When the (001) surface of Rb2PdH2 in I4/mmm (12.7 Å thick film) is calculated with HSE06 (remark: doubtful), the calculated VBM–CBM gap is 1.6 eV.
We ran r2SCAN+rVV10 on K2UZrS6 in P2_1/c and found that its formation energy relative to the convex hull is 75 meV per atom, its energy of cohesion is 4.78 eV/atom, its density is 3.96 g/cc and its formation energy per atom including spin-orbit coupling is -1.564 eV/atom.
We ran r2SCAN+U shifted to the HSE06 gap on CsAgFeF6 in Pnma and found that its static refractive index n(0) is 1.68, its optical dielectric constant is 2.83, its index of refraction n for 589 nm light is 1.81, its Δn(λ → ∞) is 0.233, its optical birefringence at 589 nm is 0.433 and its direct optical absorption onset E_onset at 1 μm⁻¹ is 2.48 eV.
Experiment gives NiP2 (C2/c) a volume of 14.50 Å³/atom (diffraction). We ran LDA on NiP2 in Pnnm and found that its volume per atom is 13 Å³ per atom.
We ran r2SCAN on TaNb2WMo4 in P2/m and found that its volume per atom is 16 Å³ per atom.
When Sc6Ga2Sn in Immm is calculated with r2SCAN, the Drude plasma frequency is 1.50 eV, the root mean square (RMS) electron velocity on the Fermi surface is 1.48 ×10⁵ m/s, the product of electrical resistivity ρ and carrier mean free path λ is 36.8 ×10⁻¹⁶ Ω m², the minimum plasma frequency is 1.49 eV, the ωp,max is 1.50 eV and the ρλ along the most favorable axis is 34.9 ×10⁻¹⁶ Ω m².
When Hf3ZrO8 in P-4m2 (-0.75% biaxial strain in the (100) plane) is calculated with PBEsol, the softest optical mode frequency at q = 0 (negative if unstable) is 33.43 1/cm.
We ran r2SCAN on Ba2Zn3In2 in C2/m and found that its closest Zn–Zn contact distance is 2.48 Å, its first-neighbor distance r(Zn–In) is 2.81 Å and its first-neighbor distance r(Ba–Zn) is 3.53 Å.
When Tm2Rh3In in P-3m1 is calculated with r2SCAN, the volume per atom is 18 Å³ per atom.
We ran HSE06 + SOC on hole carriers in Li2In2SiS6 in Cc and found that its Seebeck coefficient S at T = 600 K and doping concentration 1e+18 cm⁻³ is 693 μV/K, its Seebeck coefficient S at T = 600 K and doping concentration 1e+19 cm⁻³ is 495 μV/K, its Seebeck coefficient S at T = 600 K and doping concentration 1e+20 cm⁻³ is 302 μV/K and its Seebeck coefficient S at T = 600 K and doping concentration 1e+21 cm⁻³ is 132 μV/K.
When La2GaAl7 in P4mm is calculated with r2SCAN, the CIELAB lightness L* is 81, the color coordinate a* is 3, the colour coordinate b* is -2 and the C* (CIELAB color) is 3.
Measurements on ZrS2 (P-3m1) find a refractive index of 3.14 (in the basal plane). We ran LDA on ZrS2 in P6_3/mmc and found that its reflectance at 589 nm is 24.04 %, its index of refraction n for 589 nm light is 2.538, its extinction coefficient at 589 nm is 0.921, its index of refraction n for 193 nm light is 2.063 and its extinction coefficient at 193 nm is 2.034.